Values from experiment

- BaIn4Ir (Pmma, Z = 2, 273 K, diffraction): cell volume (measured) 300.4 Å³, or 25.03 Å³ per atom
- WS2 (C7, P63/mmc, 6 atoms per cell): cell volume (measured) 105.7 Å³, or 17.62 Å³ per atom